Formula  Symmetry  Case  Theory  Result  expt.
TiPtSi  F4̄3m, cubic  -  PET-OMAD-S (machine-learned potential)  frequency of the lowest Γ-point optical mode (negative values denote imaginary frequencies) 254.4 1/cm; mean linear expansion coefficient α at room temperature 6.437 10⁻⁶/K; Grüneisen parameter at room temperature 1.522; heat capacity at constant pressure (300 K) 67.20 J/(mol K); entropy at 298.15 K 80.10 J/(mol K)  -
Mg₃ZnSe₄  I4̄2m, tetragonal  -  a learned potential, harmonic, on a structure that the potential relaxed and DFT didn't  upper-to-lower edge frequency ratio of the lowest phonon band gap (machine-learning potential, 1 if no gap) 1.08; vibrational zero-point energy calculated with a machine learning force field 34.6 meV atom⁻¹; harmonic lattice entropy at 298 K from ML force field phonons 262.4 J/(mol K)  -
CsAc₂CuS₄  Cmcm, orthorhombic  element: Cu  PBEsol, harmonic  PBEsol first phonon gap edge ratio (upper/lower, 1 if gapless) 1.12; ZPE (PBEsol) 27.0 meV atom⁻¹; phonon entropy at 298 K calculated with the PBEsol functional 312.0 J/(mol K); normalized first moment of the Cu partial phonon DOS (PBEsol) 99 1/cm; PBEsol ⟨F⟩ of Cu 45 N/m; PBEsol rms displacement of Cu along one axis at 0 K 0.0563 Å  -
Ba₂TeF₂  I4/mmm, tetragonal  temperature: 300  PET-OMAD, anharmonic (SCPH), at 300 K, on a structure that the potential relaxed and DFT didn't  SCPH atomic volume at room temperature using a machine learning interatomic potential 26.54 Å^3/atom; SCPH vibrational entropy S_vib at room temperature (MLIP) 198.0 J/(mol K)  -
SbIO₆  R3̄, rhombohedral  element: Sb  r2SCAN+rVV10, harmonic  upper bound over lower bound of the lowest forbidden phonon frequency range (DFT-r2SCAN, 1 if there is none) 1.24; E_ZPE (r2SCAN) 78.1 meV atom⁻¹; r2SCAN vibrational entropy at 298 K 125.6 J/(mol K); average vibrational frequency of Sb (r2SCAN) 236 1/cm; Sb-sublattice mean force constant at the r2SCAN level 534 N/m; one-dimensional root-mean-square displacement of antimony at 0 K from r2SCAN 0.028 Å  -
Ag₂PtBr₆  P3̄, trigonal  element: Br  PET-MAD, harmonic (on a structure that the potential relaxed and DFT didn't)  upper-to-lower edge frequency ratio of the lowest phonon band gap (machine-learning potential, 1 if no gap) 1.19; vibrational zero-point energy calculated with a machine learning force field 19.5 meV atom⁻¹; harmonic lattice entropy at 298 K from ML force field phonons 433.8 J/(mol K); harmonic heat capacity at 298 K by a learned potential 217.8 J/(mol K); average vibrational frequency of Br from a machine-learning potential 114 1/cm; single-axis rms vibrational amplitude of bromine at 298 K with a machine learning interatomic potential 0.211 Å  -
IrHg₂  P4/mmm, tetragonal  -  PBEsol  entropy at 298.15 K 138.54 J/(mol K)  -
tetragonal PbTiO₃  P4mm, tetragonal  -  PBEsol  frequency of the lowest Γ-point optical mode (negative values denote imaginary frequencies) 89.34 1/cm; Grüneisen parameter at room temperature 0.013; heat capacity at constant pressure (300 K) 101.80 J/(mol K); entropy at 298.15 K 124.15 J/(mol K)  heat capacity = 104.4 J/(mol K) (298 K), standard entropy = 111.9 J/(mol K) (macedonite, 298.15 K)
Dy₃Te₂S₃  C2/m, monoclinic  -  PBEsol, harmonic  PBEsol first phonon gap edge ratio (upper/lower, 1 if gapless) 1.11; ZPE (PBEsol) 28.3 meV atom⁻¹; phonon entropy at 298 K calculated with the PBEsol functional 303.2 J/(mol K); isochoric heat capacity at T = 298 K from harmonic lattice dynamics (DFT-PBEsol) 188.8 J/(mol K)  -
Cd₂HgS₃  Imm2, orthorhombic  -  PET-OMAD-S (machine-learned potential)  frequency of the lowest Γ-point optical mode (negative values denote imaginary frequencies) 32.67 1/cm; mean linear expansion coefficient α at room temperature 3.835 10⁻⁶/K; Grüneisen parameter at room temperature 0.443; heat capacity at constant pressure (300 K) 139.92 J/(mol K); entropy at 298.15 K 234.18 J/(mol K)  -
ZnSiAs₂  P4̄m2, tetragonal  -  PET-OMAD, quasi-harmonic to first order, at constant pressure (on a structure that the potential relaxed and DFT didn't)  heat capacity at constant pressure at 300 K by a learned potential 90.8 J/(mol K)  -
Ca₃MgGe₂  Pn3̄m, cubic  -  PBEsol  mean linear expansion coefficient α at room temperature 16.43 10⁻⁶/K; Grüneisen parameter at room temperature 1.379; heat capacity at constant pressure (300 K) 145.80 J/(mol K); entropy at 298.15 K 213.90 J/(mol K)  -
NaI  Fm3̄m, cubic  -  PBEsol  mean linear expansion coefficient α at room temperature 42.46 10⁻⁶/K; Grüneisen parameter at room temperature 1.759; heat capacity at constant pressure (300 K) 52.24 J/(mol K); entropy at 298.15 K 97.80 J/(mol K)  linear thermal expansion coefficient = 47 10⁻⁶/K (NaCl type), Grüneisen parameter = 1.71 (283 K), heat capacity = 52.09 J/(mol K) (298 K), standard entropy = 98.49 J/(mol K) (298 K)
Tl₂AgCuS₂  Pccm, orthorhombic  element: Cu  a learned potential, harmonic, at constant volume, on a structure that the potential relaxed and DFT didn't  harmonic heat capacity at 298 K by a learned potential 145.2 J/(mol K)  -
Hf₂ZrC₃  P3̄m1, trigonal  -  PBEsol  entropy at 298.15 K 110.58 J/(mol K)  -
WAl₅  P6₃22, hexagonal  -  PBEsol  entropy at 298.15 K 142.92 J/(mol K)  -
rock-salt NaBr  Fm-3m  -  PBE  mean linear expansion coefficient α at room temperature 44.81 10⁻⁶/K; Grüneisen parameter at room temperature 1.778; heat capacity at constant pressure (300 K) 52.24 J/(mol K); entropy at 298.15 K 89.12 J/(mol K)  linear thermal expansion coefficient = 42.3 10⁻⁶/K (300 K), Grüneisen parameter = 1.55 (NaCl structure, high-temperature limit), heat capacity = 51.4 J/(mol K) (298.15 K, evaluated compilation), standard entropy = 87 J/(mol K) (cubic, 298 K)
Ge₃SeS₅  Cc, monoclinic  -  a learned potential, harmonic, on a structure that the potential relaxed and DFT didn't  upper-to-lower edge frequency ratio of the lowest phonon band gap (machine-learning potential, 1 if no gap) 1.19; vibrational zero-point energy calculated with a machine learning force field 43.1 meV atom⁻¹; harmonic lattice entropy at 298 K from ML force field phonons 272.7 J/(mol K)  -
PdIn  P2₁3, cubic  -  PET-MAD corrected by r2SCAN, by thermodynamic integration  melting point 998 K; enthalpy of fusion from a DFT-corrected potential 26.2 kJ/mol; ΔV/V on melting (DFT-corrected MLIP) 6.8 %  PdIn (CsCl type, Pm-3m): melting point = 1285 °C
Na₃AgBr₄  Pm3̄m, cubic  element: Ag  r2SCAN+rVV10, harmonic  upper bound over lower bound of the lowest forbidden phonon frequency range (DFT-r2SCAN, 1 if there is none) 1.13; E_ZPE (r2SCAN) 20.4 meV atom⁻¹; r2SCAN vibrational entropy at 298 K 352.8 J/(mol K); average vibrational frequency of Ag (r2SCAN) 58 1/cm; Ag-sublattice mean force constant at the r2SCAN level 24 N/m; one-dimensional root-mean-square displacement of silver at 0 K from r2SCAN 0.0558 Å  -
ilmenite-type LiNbO₃  R3̄, rhombohedral  -  PBEsol  mean linear expansion coefficient α at room temperature 19.86 10⁻⁶/K; linear thermal expansivity normal to the c-axis at room temperature 13.55 10⁻⁶/K; linear expansion coefficient α_∥c at room temperature 32.48 10⁻⁶/K; Grüneisen parameter at room temperature 1.697; heat capacity at constant pressure (300 K) 98.00 J/(mol K); entropy at 298.15 K 92.55 J/(mol K)  LiNbO3 (R3c): linear thermal expansion coefficient = 10 10⁻⁶/K (273 to 673 K, mean linear coefficient), linear thermal expansion coefficient = 15.4 10⁻⁶/K (in the basal plane, crystal y direction, linear term), linear thermal expansion coefficient = 4.1 10⁻⁶/K (single crystal, along c, 300 K, congruent composition), heat capacity = 96 J/(mol K); LiNbO3 (hexagonal, R3c): standard entropy = 85.4 J/(mol K) (298 K)
Sn₂ClF₇  P4mm, tetragonal  -  r2SCAN+rVV10, harmonic  upper bound over lower bound of the lowest forbidden phonon frequency range (DFT-r2SCAN, 1 if there is none) 1.27; E_ZPE (r2SCAN) 49.8 meV atom⁻¹; r2SCAN vibrational entropy at 298 K 276 J/(mol K)  -
magnesiochromite (MgCr₂O₄)  -  -  r2SCAN+U, quasi-harmonic to first order, at constant pressure, with the electrons' part, if any  C_p(300 K) from r2SCAN+U 124.6 J/(mol K)  heat capacity = 127 J/(mol K) (spinel, 298 K)
bcc Mo  -  at 2.5 GPa  PET-OMAD-S (machine-learned potential)  mean linear expansion coefficient α at room temperature 5.304 10⁻⁶/K; Grüneisen parameter at room temperature 1.684; heat capacity at constant pressure (300 K) 23.38 J/(mol K); entropy at 298.15 K 28.62 J/(mol K)  Mo (bcc, Im-3m) at ambient pressure: linear thermal expansion coefficient = 4.9 10⁻⁶/K, Grüneisen parameter = 1.6, heat capacity = 24.1 J/(mol K) (293 K); Mo (cubic, Im-3m) at ambient pressure: standard entropy = 29 J/(mol K) (298 K)
RbOH·2H₂O  P4mm, tetragonal  -  r2SCAN+rVV10, harmonic, at constant volume  harmonic vibrational heat capacity at 298 K calculated with r2SCAN 116.1 J/(mol K)  -
B1 KBr  -  -  PBEsol  mean linear expansion coefficient α at room temperature 39.70 10⁻⁶/K; Grüneisen parameter at room temperature 1.601; heat capacity at constant pressure (300 K) 51.86 J/(mol K); entropy at 298.15 K 96.24 J/(mol K)  linear thermal expansion coefficient = 38.5 10⁻⁶/K (rocksalt), Grüneisen parameter = 1.5 (NaCl structure, from thermal data), heat capacity = 12.82 cal/(mol K) (298 K), standard entropy = 96.55 J/(mol K) (298 K)
Ag₂BaO₄  Fmmm, orthorhombic  -  a learned potential, harmonic, on a structure that the potential relaxed and DFT didn't  upper-to-lower edge frequency ratio of the lowest phonon band gap (machine-learning potential, 1 if no gap) 1.4; vibrational zero-point energy calculated with a machine learning force field 57.3 meV atom⁻¹; harmonic lattice entropy at 298 K from ML force field phonons 175.7 J/(mol K)  -
CSi₃  P3m1, trigonal  -  PBEsol  frequency of the lowest Γ-point optical mode (negative values denote imaginary frequencies) 131.3 1/cm; mean linear expansion coefficient α at room temperature -0.957 10⁻⁶/K; linear thermal expansivity normal to the c-axis at room temperature -5.956 10⁻⁶/K; linear expansion coefficient α_∥c at room temperature 9.039 10⁻⁶/K; Grüneisen parameter at room temperature -0.135; heat capacity at constant pressure (300 K) 73.48 J/(mol K)  -
TlAlSiTe₄  I222, orthorhombic  element: Tl  PET-MAD, harmonic (on a structure that the potential relaxed and DFT didn't)  upper-to-lower edge frequency ratio of the lowest phonon band gap (machine-learning potential, 1 if no gap) 1.06; vibrational zero-point energy calculated with a machine learning force field 26.4 meV atom⁻¹; harmonic lattice entropy at 298 K from ML force field phonons 318.5 J/(mol K); harmonic heat capacity at 298 K by a learned potential 163.8 J/(mol K); average vibrational frequency of Tl from a machine-learning potential 32 1/cm; single-axis rms vibrational amplitude of thallium at 298 K with a machine learning interatomic potential 0.232 Å  -
TaP  I4₁md, tetragonal  -  PBEsol  mean linear expansion coefficient α at room temperature 4.967 10⁻⁶/K; Grüneisen parameter at room temperature 1.414; heat capacity at constant pressure (300 K) 43.32 J/(mol K); entropy at 298.15 K 48.38 J/(mol K)  -
LiRaI₃  Cmcm, orthorhombic  temperature: 300  self-consistent phonons (a learned potential corrected by PBEsol, on DFT's structure as the potential relaxed it when warm)  phonon free energy F_ph (300 K, SCPH, PBEsol-corrected machine-learning force field) -80.8 meV atom⁻¹; S_vib(300 K) from SCPH with a PBEsol-corrected MLIP 255.0 J/(mol K)  -
Cd₄Te₃S  P4̄3m, cubic  -  PET-OMAD-S (machine-learned potential)  mean linear expansion coefficient α at room temperature 5.376 10⁻⁶/K; Grüneisen parameter at room temperature 0.556; heat capacity at constant pressure (300 K) 193.44 J/(mol K); entropy at 298.15 K 363.52 J/(mol K)  -